First-principles data

Cs2NaSbSe4 (I-42m) / r²SCAN+rVV10 / crystallographic density Dx: 4.38 g/cc / energy relative to competing phases: 12 meV/atom / atomization energy per atom: 3.04 eV/atom
CaSb2S4 (R-3m) / r²SCAN+rVV10, averaged at 300 K / average effective mass of holes: 1.28 mₑ
calcium magnesium phosphide (CaMgP2) (R-3m) / DFT-r2SCAN / flat-surface absorptance averaged over the solar spectrum: 43 % / plasmonic quality factor −ε1/ε2 at 532 nm: 0.03 / R at 532 nm: 37 % / T_vis (daylight, 10 nm thick film): 71 % / reflectivity difference ΔR between polarisations at λ = 532 nm: 65 points
sodium thallium scandium oxide (NaTl4ScO4) (I-4) / DFT-r2SCAN / electron large-polaron effective mass: 0.944 mₑ / Fröhlich αe: 1.97 / Eb of the large electron polaron: 68.9 meV / mean LO-phonon energy ELO: 34 meV / high-frequency dielectric constant ε∞ used in the polaron model: 5.76 / static dielectric constant used in the polaron calculation: 17.1
indium sulfide (InS), 2D form / DFT-PBEsol / lowest ω_opt(Γ) (< 0 if imaginary): 42.15 cm^-1
zinc-blende CdTe (F-43m) / PBE+D4 / cell volume per atom: 34.6 A^3/atom [lab value: volume 34.01 Å³/atom (diffraction)]
perovskite-type BRh3Y (Pm-3m), at the lattice parameters of LaRh3B / DFT-r2SCAN / electronic density of states near the Fermi level (within about 0.2 eV): 0.728 states/eV per atom
neodymium osmium rhodium boride (NdOsRhB2) (Fdd2) / DFT-r2SCAN / crystallographic density Dx: 10.19 g/cc / energy relative to competing phases: 9 meV/atom / total DOS at the Fermi energy: 0.24 per eV per atom
iron vanadium oxide (FeV2O4) (Fd-3m) / r²SCAN+U / cell volume per atom: 10.9 A^3/atom [lab value: volume 10.79 Å³/atom (diffraction)]
F6SiSn (P1) / DFT-PBEsol / crystallographic density Dx: 3.95 g/cc
Al (Fm-3m), +1% uniaxial strain along [110] / DFT-PBEsol / cell volume per atom: 16.3 A^3/atom [lab value: unstrained Al (Fm-3m): volume 16.41 Å³/atom (diffraction)]
Na2TcF6 (P42/mnm) / DFT-r2SCAN / crystallographic density Dx: 3.41 g/cc / energy relative to competing phases: -94 meV/atom / atomization energy per atom: 4.32 eV/atom
vanadium oxide (VO) (P63/mmc) / DFT-HSE06 / calculated Eg: 2.19 eV
thallium bismuth telluride (TlBiTe2) (R-3m) / rev-vdW-DF2 / ΔHf: -0.31 eV/atom
cerussite (PbCO3) (Pnma) / r²SCAN+rVV10 / B0: 70 GPa [lab value: bulk modulus 63 GPa (powder, high-pressure X-ray diffraction)]
AgO3Te (P21/m) / r²SCAN+rVV10 / G: 40 GPa / Young's modulus: 105 GPa